DFT results

With DFT-r2SCAN, we obtain for GeBr2 (space group Pnma) an average volume per atom of 31.8 Å³/atom. In the lab, GeBr2 (P21/c) shows a volume of 30.49 Å³/atom (diffraction). Calculations on SrSnS$_{2}$ (space group #6) with r2SCAN with independent particles and vdW-DF3-opt2's gap, where absorption reaches 1 per μm yield an absorption onset (α = 1 μm⁻¹) of 0.59 eV. Calculations on sodium niobate (space group #62) with DFT-r2SCAN yield an average volume per atom of 11.9 Å³/atom. Experiment gives NaNbO3 (Pbcm) a volume of 11.88 Å³/atom (diffraction). With DFT-r2SCAN, we obtain for CsFeTiO$_{4}$ (space group #46) a ρ$_{calc}$ of 3.67 g cm⁻³, an energy above the convex hull of competing phases of 5 meV/atom and an E$_{coh}$ of 5.52 eV atom⁻¹. Calculations on ordered K$_{0.25}$Na$_{0.75}$Cl (space group #221) with WC yield a ΔH$_{mix}$ relative to NaCl (Fm-3m) and KCl (Fm-3m) of 36.04 meV/atom. With DFT-r2SCAN, we obtain for lithium zinc germanate (space group #31) a ρ$_{calc}$ of 4.19 g cm⁻³, an energy above the convex hull of competing phases of -34 meV/atom and an E$_{coh}$ of 4.53 eV atom⁻¹. With r2SCAN+rVV10, we obtain for Cs3W5S10F3 (space group P-1) a net magnetization of 0.00 μB per atom. With DFT-r2SCAN, we obtain for BaTaNbO$_{6}$ (space group #7) a hydrostatic charge constant (d$_{h}$) of 12.2 pC/N, a highest piezoelectric charge constant in shear of 39.4 pC/N and a highest piezoelectric coupling k² for thickness-shear vibration of 12.4 %. Calculations on Sc$_{3}$RhC$_{4}$ (space group #71) with r2SCAN+rVV10 yield a net magnetization of 0.00 μB per atom. With DFT-PBEsol, we obtain for KMgP (space group #129) (-4.5% isotropic strain within the (110) plane) an ε(0) of 10.6. With DFT-PBE, we obtain for EuIr$_{4}$Si$_{3}$ (space group #123) a maximum local magnetic moment of 6.56 μB, a spontaneous magnetization of 0.00 T, a magnitude of the spin polarization at the Fermi level of 0.0 % and an E(lowest non-FM order) − E(FM) of -6 meV per magnetic atom. Calculations on MgAlGe (space group P4/nmm) with DFT-PBEsol yield a computed energy band gap of 0.00 eV. Calculations on LaBiMn$_{2}$O$_{6}$ (space group #155) with DFT-r2SCAN yield a maximum local magnetic moment of 3.39 μB, a spontaneous magnetization of 0.78 T, a magnitude of the spin polarization at the Fermi level of 100 % and an E(lowest non-FM order) − E(FM) of 14 meV per magnetic atom. Calculations on ordered GeI$_{0.5}$Cl$_{3.5}$ (space group #160) with rev-vdW-DF2 yield a net magnetization of 0.00 μB per atom. With r2SCAN, of the electrons alone, at long wavelengths, we obtain for uranyl metavanadate (space group #12) a refractive index of 2.516 and a birefringence of 0.450. With r2SCAN+U+rVV10, we obtain for manganese(II) bromide (space group #227) an average volume per atom of 27.0 Å³/atom. With r2SCAN+U, we obtain for LiNi$_{3}$O$_{4}$ (space group #221) a ρ$_{calc}$ of 5.95 g cm⁻³, an energy above the convex hull of competing phases of 64 meV/atom and a density of states at the Fermi level of 0.22 per eV per atom. With DFT-r2SCAN, we obtain for TlInS2 (space group R-3m) a reaction energy for loss of solid sulfur of 1.33 eV per S atom and a first-step mass loss due to S release of 2.4 %. Calculations on LiAg7 (space group Fm-3m) with DFT-r2SCAN yield an average volume per atom of 17.1 Å³/atom. With r2SCAN+D3(BJ), we obtain for a 2D form of CaCdBr$_{4}$ (space group #12) (2-layer) a CBM depth below vacuum of 3.88 eV. Calculations on SO$_{3}$I$_{2}$Cl (space group #12) with DD-r2SCANH with spin-orbit coupling yield an E$_{g}$^dir − E$_{g}$ (DD-r2SCANH) of 0.14 eV. With PBE0, we obtain for ordered MgS$_{0.5}$Se$_{0.5}$ (space group #115) (uniaxial [001] strain of +1.6%, laterally clamped) a computed minimum direct band gap of 4.438 eV. Calculations on lithium borohydride (space group #186) with DFT-r2SCAN yield a net magnetization of 0.00 μB per atom. With DFT-r2SCAN, we obtain for Nb$_{4}$FeSi (space group #124) (wavelength: 633, thickness: 200) a yellowness (b*) of 2, a chroma of 2, a solar absorptance α$_{s}$ (flat surface) of 39 %, a light transmittance τ$_{v}$ of a layer of thickness 200 nm under daylight illumination of 0.0 %, a bandwidth of hyperbolic dispersion of 0.00 eV and a polarization contrast in reflectance at 633 nm of 3 points.